Simulation summary

We ran r²SCAN on the calcium silver aluminum silicide Ca₃AgAl₃Si₂ (#189) (remark: metallic, and in good metals electrons carry most of the heat) and found that its K/μ is 1.23, its longitudinal sound velocity v_L is 6.52 km s⁻¹, its speed of sound (transverse waves) is 4.08 km s⁻¹, its mean sound speed is 4.49 km s⁻¹, its T_Debye is 488 K and its glass limit of κ_lat is 1.1 W/m-K.
We ran r²SCAN on Ba4OBr6 (P63mc) and found that its powder SHG coefficient is 0.26 pm/V, its d_max for E(2ω) ∥ E(ω) is 0.29 pm/V and its Miller δ is 0.021 pm/V.
We ran r²SCAN on Sr₃Si₄P₆ (#11) and found that its energy above hull (E_hull) is 3 meV per atom, its energy of cohesion is 4.19 eV/atom and its crystallographic density D_x is 3.17 g cm⁻³.
When ordered ZnS₀.₅Se₀.₅ (#115) is calculated with LDA, the calculated band gap E_g is 1.6 eV.
We ran r2SCAN with HSE06 band edges on S incorporated on the N sublattice in BaSi₇N₁₀ (#7) (2a site at (0.22, 0.16, 0.34)) (remark: further charges may be stable) and found that its number of unpaired electrons (q = +1) is 0.00, its number of unpaired electrons (q = 0) is 1 and its number of unpaired electrons (q = -1) is 0.00.
We ran r2SCAN's bands fitted to HSE06's (with spin-orbit coupling) on ordered ZnSnSb₁.₅P₀.₅ (#5) (temperature: 600, bands: hse06, doping: 19) and found that its HSE06+SOC band gap of the bands used (negative for band overlap) is 0.47 eV.
We ran r²SCAN on spinel mercury chromium sulfide and found that its calculated band gap E_g is 0.4 eV. In the lab, it shows an optical gap of 1.4 eV (optical absorption edge).
We ran HSE on the silver cadmium aluminum sulfide AgCd₂AlS₄ (#121) and found that its E_f is -0.8 eV/atom.